| formula | space group | case | theory | remark | result | measured |
|---|---|---|---|---|---|---|
| AlGaN2 | P3m1 | -2.4% biaxial strain in the (0001) plane | RPBE | - | electron effective mass m* 0.23 mₑ | - |
| C2H9N5Cl2 | P2_1/c | - | diffusion Monte Carlo on cohesion (with LDA's fixed nodes, against r²SCAN+rVV10) | - | ΔE_coh (DMC − DFT) -0.01 eV atom⁻¹ | - |
| Mg2La | Fd-3m | - | DFT (PBE) | - | volume per atom 28.2 Å^3/atom | volume 28.14 Å³/atom (diffraction) |
| wurtzite BeO | - | at 3 GPa | PW91 | - | harmonic average of the effective mass of holes over crystal directions 1.051 mₑ | - |
| CaN2Sn2 | P-3m1 | - | r²SCAN, of the electrons alone, at long wavelengths | - | birefringence Δn 0.481; index of refraction 3.050 | - |
| Cu2IrRuZn4 | P4/mmm | - | DFT (r2SCAN) | - | formation enthalpy -0.12 eV atom⁻¹ | - |
| hexagonal Gd2O2S | P-3m1 | - | DFT (PBE) | - | bulk modulus B 110 GPa | - |
| TaNb2 | Fd-3m | - | DFT (PBEsol) | - | lowest ω_opt(Γ) (< 0 if imaginary) 128.2 cm-1; dimensionless electron–phonon coupling λel-ph 0.358; electron mean free path at 300 K 5.724 nm | - |
| ScRh3C | Pm-3m | - | DFT (r2SCAN) | - | formation enthalpy -0.55 eV atom⁻¹ | - |
| diamond-cubic Ge | Fd-3m | at 4.5 GPa | GFN1-xTB (tight binding) | - | near-Fermi-level density of states (DOS, window half-width ≈ 0.2 eV) 0.036 states/eV per atom | - |
| Cu3Ga2InO6 | C2/m | - | DFT (PBEsol) | doubtful | static dielectric constant κ 10.0 | - |
| alpha-Zr | P6_3/mmc | - | MEAM (force field) | - | volume per atom 23.2 Å^3/atom | volume 23.28 Å³/atom (diffraction) |
| BSc2Si2 | I4/mmm | - | DFT (LDA) | - | near-Fermi-level density of states (DOS, window half-width ≈ 0.2 eV) 0.531 states/eV per atom | - |
| Al2Br2GeSe3 | P-3m1 | - | r²SCAN+D4 | - | mass density 3.91 g/cm³; energy relative to the most stable decomposition products 36 meV/atom | - |
| NV2 | Pnma | - | DFT (r2SCAN) | - | computed energy gap 0.00 eV | - |
| CaHLi2Sb | P4/mmm | - | a calculation of effective masses (r²SCAN on HSE06's structure, without spin-orbit coupling) | - | hole effective mass in the lightest direction 0.13 mₑ; hole effective mass in the heaviest direction 0.37 mₑ; energy separation to the next band at the valence band maximum 2.83 eV; smallest vertical gap to the next band up among states near the conduction band edge 0.00 eV; smallest separation ΔE_min to the next band for near-edge hole states 2.69 eV | - |
| CuRu3 | P-6m2 | - | DFT (PBEsol) | - | formation enthalpy 0.12 eV atom⁻¹ | - |
| purple plague (Al2Au) | - | - | PET-OMAD-S (machine-learned potential) | - | isotropic aggregate VP 4.415 km s⁻¹; polycrystalline shear wave velocity 2.171 km s⁻¹; θD^el 276.8 K | Debye temperature 192 K (from 197Au recoil-free fraction, Mössbauer recoil-free fraction) |
| Mg2P2Zn | P3m1 | - | hybrid DFT (HSE06) | - | formation enthalpy -0.61 eV atom⁻¹ | - |
| Ir | - | +2.4% uniaxial strain along [001] | PBEsol+SOC | - | near-Fermi-level density of states (DOS, window half-width ≈ 0.2 eV) 0.938 states/eV per atom; average vF 7.216 10⁵ m/s; E(ε) − E(0) 11.70 meV/atom; uniaxial stress (tension positive) 11.18 GPa | - |
| Sm2Mg5Ni2Cd | Amm2 | - | DFT (r2SCAN) | - | mass density 4.93 g/cm³; energy relative to the most stable decomposition products 35 meV/atom; DOS(EF) 0.52 per eV per atom | - |
| 1100 °C-grown WS2 + 27% WSe2 alloy (anion share 0.7, Nb dopant at 10^20.7 atoms/cm³) | - | - | HSE06 defect energies with mass action | - | log10 of the p-type carrier density in 1/cm³ 20.70; log₁₀ solid solubility (cm⁻³) 20.73; dopant chemical potential relative to saturation -0.0188 eV | - |
| 4H-Ag | - | - | vdW-DF | - | volume per atom 18.8 Å^3/atom | volume 18.04 Å³/atom (diffraction) |
| LiAl(CN2)2 | I-42d | - | r²SCAN+D4 | - | net spin moment 0.00 Bohr magnetons per atom | - |
| Cu2Mg3S4 | P-43m | - | hybrid DFT (HSE06) | - | computed smallest valence-to-conduction band separation at the same k-point 2.43 eV | - |
| Li2Ni2O3 | R-3m | - | DFT (r2SCAN) | - | volume per atom 8.4 Å^3/atom | - |
| wurtzite CdSe | - | -1% biaxial strain in the (0001) plane | PET-OMat-S (machine-learned potential) | - | E(ε) − E(0) 1.514 meV/atom; average in-plane normal stress (+ tensile, − compressive) -0.813 GPa | - |
| CsF6Na2Sc | I4/m | - | DFT (r2SCAN) | - | computed energy gap 5.76 eV | - |
| BrCuSe2 | P2_1/c | - | r²SCAN+rVV10 | - | mass density 5.00 g/cm³; energy relative to the most stable decomposition products -23 meV/atom; energy of cohesion 2.99 eV atom⁻¹ | - |
| Cl3NiTl | Pm-3m | - | r²SCAN+rVV10 | - | shear modulus of elasticity 29.7 GPa; Young's modulus of elasticity 75 GPa | - |
| Nd2MgTe4 | Fd-3m | - | DFT (PBE) | - | formation enthalpy -1.25 eV atom⁻¹ | - |
| BaCsF3 | Pnma | - | hybrid DFT (HSE06) | - | computed smallest valence-to-conduction band separation at the same k-point 7.73 eV | - |